Task: estimate the DFT (PBE) result for tetragonal BeIr<sub>2</sub>LaSi in P4/nmm, tetragonal.
Answer: ΔE<sub>f</sub> -0.82 eV/atom

Q: What does r²SCAN+U give for triclinic CoK<sub>3</sub>F<sub>6</sub> in P-1, triclinic?
A: The ΔE<sub>f</sub> is -2.75 eV/atom.

In experiments on RhY (Pm-3m), the formation enthalpy is -152.2 kJ/mol (powder, direct synthesis calorimetry at 1473 K).
Q: What does DFT (PBE) give for B2 RhY in Pm-3m?
A: The ΔE<sub>f</sub> is -0.86 eV/atom.

Task: estimate the DFT (r2SCAN) result for trigonal Pb<sub>6</sub>GaK<sub>2</sub> in P-3m1, trigonal.
Answer: ΔE<sub>f</sub> -0.17 eV/atom

Q: What does DFT (PBE) give for cubic TiHf<sub>3</sub>N<sub>4</sub> in Pm-3m, cubic?
A: The ΔE<sub>f</sub> is -1.85 eV/atom.

Task: estimate the r²SCAN+rVV10 result for tetragonal LaPS<sub>4</sub> in P4<sub>2</sub>/mnm, tetragonal.
Answer: ΔE<sub>f</sub> -1.28 eV/atom

In the lab, SiC (phase not stated) shows a formation enthalpy of -67 kJ/mol (298 K).
Q: What does DFT-LDA give for hexagonal SiC in P-6m2, hexagonal?
A: The ΔE<sub>f</sub> is 1.01 eV/atom.

Task: estimate the DFT (r2SCAN) result for tetragonal Rh<sub>2</sub>LiSi<sub>2</sub> in I4/mmm, tetragonal.
Answer: ΔE<sub>f</sub> -0.75 eV/atom

Task: estimate the DFT (r2SCAN) result for tetragonal Al<sub>4</sub>Ni<sub>2</sub>Co in P4/mmm, tetragonal.
Answer: ΔE<sub>f</sub> -0.56 eV/atom

Q: What does DFT (r2SCAN) give for tetragonal Al<sub>2</sub>YAs in P4/mmm, tetragonal?
A: The ΔE<sub>f</sub> is -0.70 eV/atom.

Task: estimate the DFT (r2SCAN) result for orthorhombic Al<sub>5</sub>Ni<sub>2</sub>Ce in Immm, orthorhombic.
Answer: ΔE<sub>f</sub> -0.62 eV/atom

Q: What does r²SCAN+U+rVV10 give for rhombohedral MoLiO<sub>2</sub> in R-3m, rhombohedral?
A: The ΔE<sub>f</sub> is -2.07 eV/atom.